HSE06+D3 run on Hg3BeSe4 (I-42m) finished: calculated band gap = 0.9 eV
HSE06 run on ScPt2Zn2Ga2 (R-3m) finished: calculated band gap = 0.0 eV
HSE06 run on CdZrN₂ (P3m1) finished: calculated band gap = 2.4 eV
DD-RSH-CAM run on HfO₃ (Cmcm), +1% isotropic strain within the (010) plane finished: calculated band gap = 7.3 eV
HSE06 run on Zn3Mn6O16 (P21) finished: calculated band gap = 1.5 eV
HSE06 run on ZnCoF₆ (R3̄) finished: calculated band gap = 2.5 eV
HSE06 run on Sr8Sb5Br (I-4) finished: calculated band gap = 1.6 eV
r2SCAN+U run on KCeMnWO₆ (R3m) finished: calculated band gap = 1.9 eV
r2SCAN+U run on CrVO₃ (P1) finished: calculated band gap = 1.2 eV
HSE06 run on Al₂SeS₂ (I4₁md) finished: calculated band gap = 3.8 eV
DD-r2SCANH with spin-orbit coupling run on BaMgTe₂O₇ (Ama2) finished: calculated band gap = 5.1 eV
r2SCAN run on Sc₂SiAl (Pmma) finished: calculated band gap = 0.0 eV
rMS-RPBEl run on CaAgTeBr (R3̄m) finished: calculated band gap = 2.1 eV
r2SCAN+rVV10 run on C₁₆H₂₄N₆O₆S₂ (P1̄) finished: calculated band gap = 4.2 eV
HSE06 run on columbite-type CdV₂O₆ finished: calculated band gap = 3.7 eV
r2SCAN0 run on BaScLiTe₃ (P2₁/m) finished: calculated band gap = 2.2 eV
SCAN run on chalcopyrite CuGaTe₂ (I4̄2d) finished: calculated band gap = 0.5 eV [experiment: band gap 1.2 eV (chalcopyrite, 300 K)]
AM05 run on α-quartz GeO₂ (P3₁21), uniaxial strain ε = -1% along [0001] finished: calculated band gap = 3.0 eV [experiment: unstrained GeO2 (hexagonal, quartz type, P3121): band gap 6.6 eV]
DD-r2SCANH with spin-orbit coupling run on TlIn₇P₈S₃₂ (I4̄) finished: calculated band gap = 3.2 eV
PBEsol run on FePt3 (Cmcm) (remark: not the ground state) finished: calculated band gap = 0.0 eV
PBEsol run on MgLa₂CoCu (P4/mmm) finished: calculated band gap = 0.0 eV
PBE0 run on KTlPbI₄ (Cm) finished: calculated band gap = 3.7 eV
HSE06 run on Fr2Cd2Te3 (C2/m) finished: calculated band gap = 1.6 eV
HSE06 run on LaMnOTe₂ (C2/m) finished: calculated band gap = 0.0 eV
HSE06 run on Rb₃LiV₂Cl₉ (C2/m) finished: calculated band gap = 0.5 eV
HSE06 run on W₅Ru (Cmmm) finished: calculated band gap = 0.0 eV
PBEsol+SOC run on NbRuFeIn (F4̄3m) finished: calculated band gap = 0.0 eV
HSE06 run on CrPa(PO₄)₂ (C2/m) finished: calculated band gap = 3.1 eV
r2SCAN+rVV10 run on Cr₂Te₂S (Pbcn) finished: calculated band gap = 0.0 eV
OFR2 run on Mn₂Au (I4/mmm) finished: calculated band gap = 0.0 eV [experiment: band gap 0 eV (tetragonal I4/mmm, metallic, no gap)]
HSE06 run on Sr₃Cr(BO₃)₃ (R3̄) finished: calculated band gap = 4.9 eV
r2SCAN run on TaIrRhZn (I4̄m2), under uniaxial strain of +1.5% in the [001] direction, other dimensions fixed finished: calculated band gap = 0.0 eV